DFT results

[r²SCAN] Y2ScMg3 [P4/mmm]: mean atomic volume = 26.3 Å³ per atom
[r²SCAN] MgPb4SSe4 [I4/m]: mean atomic volume = 27.3 Å³ per atom
[r2SCAN+rVV10] Cs3Pb2I3Br4 [Immm]: mean atomic volume = 46.5 Å³ per atom
[r²SCAN] Sc2MgIr4Ga [P4/mmm]: mean atomic volume = 15.3 Å³ per atom
[r²SCAN] B20 PtAl, biaxially strained by +0.8% in the (111) plane: mean atomic volume = 14.6 Å³ per atom
[GFN1-xTB (tight binding)] B2NP [P-4m2]: mean atomic volume = 8.9 Å³ per atom
[PBEsol+D3(BJ)] Ba5Sb2OSe [P4/mmm]: mean atomic volume = 34.7 Å³ per atom
[r²SCAN] Y3Ni6N [Pm-3m]: mean atomic volume = 16.0 Å³ per atom
[r²SCAN] LaSc3As4Se4 [Pm], biaxially strained by +2.25% in the (010) plane: mean atomic volume = 22.1 Å³ per atom
[MACE-MPA-0 (machine-learned potential)] SrAuO2 [C2/m]: mean atomic volume = 16.3 Å³ per atom
[HSE06] Hf4MnFe3 [P4/mmm]: mean atomic volume = 15.6 Å³ per atom
[r²SCAN] ScSn [Cmcm]: mean atomic volume = 23.7 Å³ per atom
[r2SCAN+rVV10] LiAgGa2Te4 [I-4]: mean atomic volume = 29.7 Å³ per atom
[r²SCAN] NiAs-type NbS [P63/mmc]: mean atomic volume = 15.6 Å³ per atom [observed: volume 15.42 Å³/atom (diffraction)]
[HSE06] Ca2FePdO6 [P21/c]: mean atomic volume = 10.9 Å³ per atom
[r²SCAN] Sn3GeO5 [P2_1]: mean atomic volume = 16.5 Å³ per atom
[mBEEF] FeCo2Ga [Fm-3m], +0.8% biaxial strain in the (001) plane: mean atomic volume = 11.4 Å³ per atom [observed: unstrained FeCo2Ga (Fm-3m): volume 11.80 Å³/atom (diffraction)]
[PBEsol] Ni2CoPb [F-43m]: mean atomic volume = 13.2 Å³ per atom
[TM] Y4NiCu3 [P4/mmm]: mean atomic volume = 20.0 Å³ per atom
[AM05+U] Na2ZnSnTe4 [I-4]: mean atomic volume = 35.7 Å³ per atom
[r2SCAN+D4] GeTe2Se2S6O18F6 [P-1]: mean atomic volume = 16.6 Å³ per atom
[SCAN+rVV10] LaNi4Zn [Cmmm]: mean atomic volume = 14.2 Å³ per atom
[HSE06] SrMn2Sb2 [I4/mmm], at 0.5 GPa: mean atomic volume = 27.1 Å³ per atom
[r2SCAN+rVV10+SOC] Ti2TaIr [P4_2/mmc]: mean atomic volume = 15.9 Å³ per atom
[HSE12s+SOC] BaCuSi [P6_3/mmc]: mean atomic volume = 25.8 Å³ per atom
[PBEsol] BaHg4Sb2 [C2/m]: mean atomic volume = 27.7 Å³ per atom
[PET-OMat-S+D3(BJ) (machine-learned potential)] Cu2MnZrSe4 [Fmm2]: mean atomic volume = 22.9 Å³ per atom
[r2SCAN+U] Na2CdMnCl6 [R3]: mean atomic volume = 23.7 Å³ per atom
[LDA] Sr4SnAs [Cmcm]: mean atomic volume = 33.2 Å³ per atom
[r²SCAN] Ca2Au3Si [Cm]: mean atomic volume = 21.2 Å³ per atom
[HSE06] YAgS2 [P2/m]: mean atomic volume = 23.5 Å³ per atom
[r²SCAN] Sc4Nb2Sn3C3 [C2/c]: mean atomic volume = 17.1 Å³ per atom